{"compound": "Li-Lu-Ir compound LiLu2Ir", "space_group": "Fm-3m, No. 225", "system": "193Ir Mössbauer spectrum", "method": "r2SCAN", "chemical isomer shift of Ir relative to iridium metal [mm/s]": 2.03, "quadrupole splitting (QS) at the Ir site [mm/s]": 0.00}
{"compound": "Mg-Y-Co compound MgYCo4", "space_group": "F-43m, No. 216", "method": "HSE06", "DOS near E_F (about ±0.2 eV) [states/eV per atom]": 0.383, "near-E_F spin polarization [%]": 14.07, "largest local magnetic moment (spin contribution) [Bohr magnetons]": 1.910, "expt.": "ordered moment 1 μB (for Co, spontaneous magnetization per Co atom)"}
{"compound": "Lu2MnIr4As3 (lutetium manganese iridium arsenide)", "space_group": "P-4m2, No. 115", "method": "PBEsol+DMFT", "remark": "not the ground state", "largest long-lived d-shell local moment in the paramagnetic state [Bohr magnetons]": 2.824, "max. d-shell μ_inst [Bohr magnetons]": 3.152}
{"compound": "ordered Sc0.4In0.4Ga0.2N", "space_group": "R-3m, No. 166", "system": "neutral Sc_In center, 30-atom simulation cell", "method": "HSE06", "calculated largest gap near E_F [eV]": 2.918, "calculated energy of the lowest unoccupied state relative to the highest occupied state [eV]": 2.918}
{"compound": "terlinguaite (Hg2OCl)", "system": "neutral Vac_Hg center (5-fold site), 32-atom supercell, elemental reference states", "method": "MS1", "remark": "doubtful: it includes the strain energy of another functional's geometry", "E_f [eV]": 2.35}
{"compound": "FeKSeS", "space_group": "C2, No. 5", "method": "r²SCAN+rVV10 shifted to the HSE06 gap", "calculated optical absorption onset relative to E_g [eV]": 0.21, "direct optical absorption onset E_onset at 10 μm⁻¹ [eV]": 2.73, "direct absorption coefficient at 589 nm [per μm]": 0.00, "ideal solar cell efficiency for a 0.5 μm thick absorber with direct absorption only [%]": 13.4}
{"compound": "maricite-type sodium nickel phosphate", "method": "r²SCAN+U", "largest on-site spin moment (sphere-integrated) [Bohr magnetons]": 1.72, "avg. spin splitting (VBM − 1 eV to VBM) [eV]": 0.018, "mean spin-splitting energy over the first 1 eV of the unoccupied bands [eV]": 0.003, "altermagnetic stabilisation energy, min E_other − min E_AM [meV per magnetic atom]": 1.2}
{"compound": "La2Pd2Pt4P (lanthanum palladium platinum phosphide)", "space_group": "I4/mmm, No. 139", "method": "r2SCAN", "formation enthalpy [eV per atom]": -0.96}